DFT results

K2Th(AsO4)2 in No. 14 by r2SCAN → cell volume per atom 15.2 A^3/atom [lab value: volume = 15.03 Å³/atom (293 K, diffraction)]
Ga5PAs2Sb2 in I-4m2 by r2SCAN → cell volume per atom 24.5 A^3/atom